Task: estimate the r2SCAN result for Sc3Zn8Al (R3m).
Answer: energy above hull (E_hull) 83 meV atom⁻¹, cohesive energy 2.58 eV atom⁻¹, total density of states (TDOS) at EF 0.53 per eV per atom, Sommerfeld parameter γ from the bare DOS at EF 15.0 mJ/(mol K²) and calculated density 5.86 g/cm³

Q: What does r2SCAN+rVV10 give for melt-quenched amorphous Zn0.64Al0.31In0.05O1.18 (remark: a learned potential made the glass)?
A: The lattice vibrational entropy at 300 K is 2.44 k_B per atom and the zero-point vibrational energy is 69.2 meV atom⁻¹.

Q: What does PBEsol+DMFT give for AsCo4P3Se4 (Cm, no. 8)?
A: The electronic heat capacity coefficient is 1.96 mJ/(mol K²).

Task: estimate the r2SCAN result for NaCl-type BaTe.
Answer: isotropically averaged linear thermal expansion coefficient (TEC) at 300 K 14.30 ×10⁻⁶ K⁻¹, macroscopic Grüneisen parameter at 300 K 1.422, isobaric heat capacity Cp at T = 300 K 50.14 J/(mol K) and S at 298.15 K 100.28 J/(mol K)
In the lab, BaTe (Fm-3m) shows a standard entropy of 99.6 J/(mol K) (298 K).

Q: What does r2SCAN give for Ba4Pt2Ga3 (C2/m)?
A: The energy above hull (E_hull) is 103 meV atom⁻¹, the cohesive energy is 3.75 eV atom⁻¹, the total density of states (TDOS) at EF is 0.55 per eV per atom, the Sommerfeld parameter γ from the bare DOS at EF is 11.70 mJ/(mol K²), the calculated density is 7.04 g/cm³ and the spin-orbit-corrected formation energy per atom is -0.626 eV atom⁻¹.

Q: What does r2SCAN give for Cu5FeSc6 (Immm, no. 71)?
A: The energy above hull (E_hull) is 46 meV atom⁻¹, the cohesive energy is 4.23 eV atom⁻¹, the total density of states (TDOS) at EF is 0.77 per eV per atom, the Sommerfeld parameter γ from the bare DOS at EF is 21.7 mJ/(mol K²) and the calculated density is 5.31 g/cm³.

Q: What does r2SCAN give for Ca2RuPtSn4 (Amm2)?
A: The energy above hull (E_hull) is 9 meV atom⁻¹, the cohesive energy is 4.26 eV atom⁻¹, the total density of states (TDOS) at EF is 0.36 per eV per atom, the Sommerfeld parameter γ from the bare DOS at EF is 6.80 mJ/(mol K²), the calculated density is 7.85 g/cm³ and the spin-orbit-corrected formation energy per atom is -0.609 eV atom⁻¹.

Task: estimate the r2SCAN result for InS2Zr (R3m, no. 160).
Answer: energy above hull (E_hull) 46 meV atom⁻¹, cohesive energy 4.80 eV atom⁻¹, total density of states (TDOS) at EF 0.49 per eV per atom, Sommerfeld parameter γ from the bare DOS at EF 4.64 mJ/(mol K²) and calculated density 4.78 g/cm³

Task: estimate the r2SCAN+rVV10 result for melt-quenched amorphous Hf0.5Si0.45Ta0.05O2.025 (remark: a learned potential made the glass).
Answer: lattice vibrational entropy at 300 K 2.13 k_B per atom and zero-point vibrational energy 84.1 meV atom⁻¹

Task: estimate the r2SCAN result for L12 Ni3Sn.
Answer: energy above hull (E_hull) 6 meV atom⁻¹, cohesive energy 4.43 eV atom⁻¹, total density of states (TDOS) at EF 0.53 per eV per atom, Sommerfeld parameter γ from the bare DOS at EF 5.04 mJ/(mol K²), calculated density 9.76 g/cm³ and spin-orbit-corrected formation energy per atom -0.128 eV atom⁻¹
Measurements on Ni3Sn (MgCd3 type, P63/mmc) find a formation enthalpy of -24.6 kcal/mol (298 K). Measurements on Ni3Sn (P63/mmc) find a Sommerfeld coefficient of 9 mJ/(mol K²) (from the heat capacity, on a polycrystal).

Q: What does PBEsol+DMFT give for Nb2Sn (I4/mmm)?
A: The electronic heat capacity coefficient is 3.864 mJ/(mol K²).

Q: What does r2SCAN give for Pt2Sc2Si3 (Cmcm, no. 63)?
A: The energy above hull (E_hull) is 74 meV atom⁻¹, the cohesive energy is 5.79 eV atom⁻¹, the total density of states (TDOS) at EF is 0.37 per eV per atom, the Sommerfeld parameter γ from the bare DOS at EF is 6.16 mJ/(mol K²), the calculated density is 8.16 g/cm³ and the spin-orbit-corrected formation energy per atom is -1.005 eV atom⁻¹.